| Compound | Space group | System | Method | Result | measured |
|---|---|---|---|---|---|
| Na4BrCl3 | Pm-3m | - | rSCAN | V/N 23.0 Å3/atom | - |
| 3C-silicon carbide | - | uniaxial strain ∥ [110]: -1% | DFT (PBEsol) | lowest q = 0 optical phonon frequency ν_opt (minus sign if imaginary) 788.2 cm⁻¹ | - |
| SrRhP | P63/mmc | - | DFT (r2SCAN) | mass per unit volume 5.73 g/cm^3; ΔE vs. competing phases 118 meV/atom; cohesive energy Ec 4.57 eV per atom; DOS at the Fermi level 0.91 per eV per atom | - |
| Al2PAs | R3m | - | DFT-LDA | lowest q = 0 optical phonon frequency ν_opt (minus sign if imaginary) 64.34 cm⁻¹ | - |
| antifluorite magnesium stannide | Fm-3m | +3% (001) biaxial strain | optB88-vdW | lowest q = 0 optical phonon frequency ν_opt (minus sign if imaginary) 180.7 cm⁻¹ | - |
| zinc-blende CdS | F-43m | +3% biaxial strain in the (001) plane | Stillinger-Weber (force field) | strain energy per atom 15.65 meV/atom; average in-plane stress (σxx + σyy)/2 (tensile > 0) 3.231 GPa | - |
| germanium alloyed with 10% silicon and grown at 650 °C with 10^20.4 cadmium atoms per cubic centimeter | - | - | r²SCAN | log₁₀ of the hole density in cm⁻³ 20.37 | - |
| NaAcO2 | R-3m | - | DD-r²SCANH with spin-orbit coupling | DD-r²SCANH Eg(min. direct) − Eg(fundamental) 0.44 eV | - |
| TiRuNiSi2 | I-4m2 | - | WC | theoretical band-gap energy 0.00 eV | - |
| KBiO2 | P3121 | - | DFT (r2SCAN) | V/N 17.7 Å3/atom | KBiO2 (C2/c): volume = 18.92 Å³/atom (diffraction) |
| zinc-blende copper(I) chloride | - | - | r²SCAN+rVV10 | mass per unit volume 4.36 g/cm^3; cohesive energy Ec 3.30 eV per atom | density = 4.14 g/cm³ (nantokite, measured specific gravity), cohesive energy = 3.16 eV per atom (heats of formation) |
| MnCoP | P4/nmm | - | DFT (r2SCAN) | mass per unit volume 6.63 g/cm^3; ΔE vs. competing phases 40 meV/atom; cohesive energy Ec 4.38 eV per atom; DOS at the Fermi level 0.54 per eV per atom | - |
| CaCd2Sb2 | P-3m1 | - | TASK | theoretical minimum vertical band gap 1.005 eV | - |
| KCaNbS4 | Pnma | - | a learned potential, on a structure that the potential relaxed and DFT didn't | volume of the MLFF-optimized structure without DFT optimization 29.96 Å3/atom; MLIP formation energy (MLIP-relaxed structure, no DFT relaxation) -1.507 eV per atom; ML-potential decomposition energy (negative if stable, structure relaxed by the potential and not by DFT) 90 meV/atom | - |
| MgRh2Si | Fm-3m | - | DFT (r2SCAN) | phonon-limited resistivity at 300 K along the most conductive direction (r2SCAN) 6.51 micro-ohm cm; r2SCAN electrical resistivity anisotropy ratio (max/min) 1; phonon-limited resistivity at 77 K from the Ziman formula (r2SCAN) 0.81 micro-ohm cm; r2SCAN phonon-limited TCR at 300 K 0.38 % per K; Drude momentum relaxation time at T = 300 K calculated with r²SCAN 34.6 fs; ħω_p (r²SCAN) 4.66 eV | - |
| YAlSi | Cmcm | - | phonons alone in r²SCAN, at 300 K | electron MFP at 300 K from r²SCAN 13.7 nm | - |
| HfWN | P3m1 | - | DFT (r2SCAN) | Debye temperature from elastic constants 412.0 K | - |
| cubic strontium chloride | - | -1% (110) biaxial strain | DFT (PBEsol) | V/N 27.3 Å3/atom | unstrained SrCl2 (Fm-3m): volume = 28.23 Å³/atom (diffraction) |
| AlB2P2As | I-4m2 | uniaxial ε_[001] = +1.5%, ε⊥ = 0 | WC | strain energy per atom 2.391 meV/atom; uniaxial normal stress (compression negative) 3.663 GPa | - |
| Mo2BrF5 | I41md | - | r²SCAN+U | net magnetic moment μ 0.00 μ_B/atom | - |
| NaVO3 | Cc | - | DFT (r2SCAN) | theoretical Eg (direct) 2.53 eV | NaVO3 (C2/c): band gap = 3.1 eV (powder, 295 K, diffuse reflectance) |
| TaReO6 | R-3 | - | DFT (r2SCAN) | incompressibility 51 GPa | - |
| BaPd2Al2 | I4/mmm | - | r²SCAN, from the optical spectrum | Drude plasma frequency 5.28 eV | - |
| hcp Ag | P63/mmc | started as hcp | DFT (PBEsol) | V/N 16.7 Å3/atom | volume = 17.81 Å³/atom (diffraction) |